DFT results

Within DFT (LDA), Cs₃AuSeS (R3c) is found to have a volume of 38 Å³ per atom. Within DFT-PBEsol, beta-BaHfP₂O₈ (-1.5% biaxial strain in the (0001) plane) is found to have a volume of 15 Å³ per atom. Within PET-OMat-S (machine-learned potential), Al3PAsSb (P3m1) (+0.8% biaxial strain in the (11-20) plane) is found to have a volume of 25 Å³ per atom. MnPdGa₂ (P4/mmm) was studied in DFT (r2SCAN), where its volume equals 14 Å³ per atom. MgPd₃Al₂ (P4/mmm) was studied in DFT (r2SCAN), where its volume equals 15 Å³ per atom. Nb5Mn4Fe (P4/mmm) was studied in DFT (r2SCAN), where its volume equals 14 Å³ per atom. ScTaPt4 (C2/m) was studied in DFT (r2SCAN), where its volume equals 16 Å³ per atom. As measured, C6H4Br2O2Se (Pc) has a volume of 13.96 Å³/atom (120 K, diffraction). C₆H₄Br₂O₂Se (Pc) was studied in HSE06+D3, where its volume equals 15 Å³ per atom. Within DFT (r2SCAN), TiFeRuAl (F-43m) is found to have a volume of 13 Å³ per atom. Within WC, SrPdSiGe₂ (Fmm2) is found to have a volume of 20 Å³ per atom. HfVMoGa₄ (I-4m2) was studied in DFT-PBEsol, where its volume equals 15 Å³ per atom. Experimentally, Ba3Sn5 (Cmcm) has a volume of 34.51 Å³/atom (diffraction). Within DFT (r2SCAN), Ba₃Sn₅ (Fdd2) is found to have a volume of 38 Å³ per atom. Pt₃Cu₄ (R3m) (at 3 GPa) was studied in DFT (r2SCAN), where its volume equals 13 Å³ per atom. CuSc₂InS₄ (Pmma) was studied in r²SCAN+rVV10, where its volume equals 20 Å³ per atom. Within DFT-PBEsol, Na₃NiO₂ (P4₂/mnm) (no spin) is found to have a volume of 15 Å³ per atom. As measured, Ag3PO4 (P-43n) has a volume of 13.68 Å³/atom (diffraction). Within DFT (r2SCAN), body-centered cubic silver phosphate is found to have a volume of 14 Å³ per atom.